Simulation summary

RuB4S4 (P1)
functional: r2SCAN
shear modulus of elasticity: 132 GPa
E: 300 GPa

rhombohedral BTO
functional: PBE
average volume per atom: 13.7 Å³ per atom
experimental value: volume = 12.84 Å³/atom (diffraction)

hexagonal cadmium selenide, at 1 GPa
functional: PBE0
calculated bandgap: 2.10 eV
experimental value: CdSe (α, P63mc) at ambient pressure: band gap = 1.74 eV (298 K)

MgCu2Ge (Fm-3m)
functional: PBEsol
lowest ω_opt(Γ) (< 0 if imaginary): 99.33 1/cm

CsZnBO3 (P213)
functional: r2SCAN
me*: 0.45 m0

La2SnOS4 (Pbam)
functional: r2SCAN
calculated smallest valence-to-conduction band separation at the same k-point: 1.48 eV

2H-tungsten ditelluride
functional: rev-vdW-DF2
me*: 0.42 m0

MoAg (R-3m)
functional: PBEsol
lowest ω_opt(Γ) (< 0 if imaginary): 95.88 1/cm

BaCo2(AsO4)2 (R-3)
functional: r2SCAN
remark: the magnetic order is undecided
maximum magnetic moment on an individual atom: 2.57 μB
magnetization: 0.41 T
energy gain of the FM state over the most stable alternative spin configuration: 0.0 meV per magnetic atom
experimental value: ordered moment = 2.9 μB (single crystal, for Co, 4.2 K, helimagnetic, moments in (001) plane, neutron diffraction)

Ca8N5 (F-43m)
functional: the learned potential PET-OMATPES
MLIP energy of the lowest competing structure found relative to the crystal (both relaxed with the same MLIP): 15 meV/atom

InGaNAs (P3m1)
functional: PBE
remark: doubtful: it includes the strain energy of another functional's geometry
ΔEf: 0.25 eV atom⁻¹

BaAu5 (P6/mmm)
functional: LDA
average volume per atom: 20.8 Å³ per atom
experimental value: volume = 21.23 Å³/atom (diffraction)

half-Heusler ScAuSn, at 1 GPa
functional: PET-OMat-S (machine-learned potential)
direction-averaged lattice contribution to the thermal conductivity at 300 K: 8.546 W m⁻¹ K⁻¹
isotopically pure lattice thermal conductivity κ_pure at 300 K, averaged over x, y and z: 8.610 W m⁻¹ K⁻¹
experimental value: ScAuSn (F-43m) at ambient pressure: thermal conductivity = 11 W/(m K) (polycrystal, 295 K, less the electrons' part, flash diffusivity with Dulong-Petit heat capacity)

w-boron nitride (P63mc), +2.25% shear strain between [11-20] and [0001]
functional: GW (G₀W₀@PBEsol)
calculated bandgap: 6.71 eV
experimental value: unstrained BN (phase not stated): band gap = 6.4 eV (300 K, indirect)

La4PtZn (Pmn21)
functional: PBEsol
ω_log: 6.0 meV
λL (clean limit): 118 nm
intrinsic coherence length ξ0: 28 nm
superconducting gap anisotropy on the Fermi surface: 12 %
λ⟨ω²⟩: 68 meV²

HgCdP4 (Pc)
functional: DD-RSH-CAM with spin-orbit coupling
calculated lowest direct band-to-band transition energy minus band gap in DD-RSH-CAM: 0.30 eV

FeNiGe (Pnma)
functional: r2SCAN
incompressibility: 158 GPa

InGaS2 (P-1)
functional: r2SCAN
density: 4.33 g/cm^3
E_hull (compound itself excluded from the hull): 50 meV/atom
E_coh per atom: 3.48 eV atom⁻¹

sodium ditungstate (I-4m2)
functional: r2SCAN+U
net magnetization: 0.00 μ_B/atom

FeNbS4 (P-6m2)
functional: PBEsol
net magnetization: 0.28 μ_B/atom

D022 TiAl3 (I4/mmm)
functional: PET-OMat-S (machine-learned potential)
average volume per atom: 15.8 Å³ per atom

CeGdAl2O6 (Pmc21)
functional: PBE
incompressibility: 180 GPa

CeIr3As (P4mm)
functional: PBE
ΔEf: -0.59 eV atom⁻¹

Li2PdH4 (Cmce)
functional: r2SCAN
net magnetization: 0.00 μ_B/atom

MgBe2Cl6 (P-4n2)
functional: PBE
calculated bandgap: 5.58 eV

Ti3Co5Ni15P6 (R3m)
functional: r2SCAN
density: 7.72 g/cm^3
E_hull (compound itself excluded from the hull): 33 meV/atom
E_coh per atom: 4.92 eV atom⁻¹
total density of states (TDOS) at EF: 0.38 per eV per atom

BiAlO3 (P4mm)
functional: r2SCAN
density: 7.99 g/cm^3
E_coh per atom: 5.14 eV atom⁻¹
experimental value: BiAlO3 (perovskite, R3c): density = 8.201 g/cm³ (from unit-cell volume)

SrZrO3 (Pnma), (100) surface, 11.6 Å film
functional: PBE
remark: doubtful: it includes the strain energy of another functional's geometry
surface energy γ: 1.09 J/m^2

NaBiO3 (C2/m)
functional: SevenNet-0 (machine-learned potential)
lowest ω_opt(Γ) (< 0 if imaginary): 88.40 1/cm

rock salt lithium chloride (Fm-3m), -1.5% biaxial strain in the (110) plane
functional: PBEsol
average volume per atom: 15.9 Å³ per atom
experimental value: unstrained LiCl (Fm-3m): volume = 17.00 Å³/atom (diffraction)

Rb2CaTa2O7 (I4/mmm)
functional: r2SCAN+rVV10
incompressibility: 107 GPa

MgPH (C2)
functional: HSE06
calculated smallest valence-to-conduction band separation at the same k-point: 3.32 eV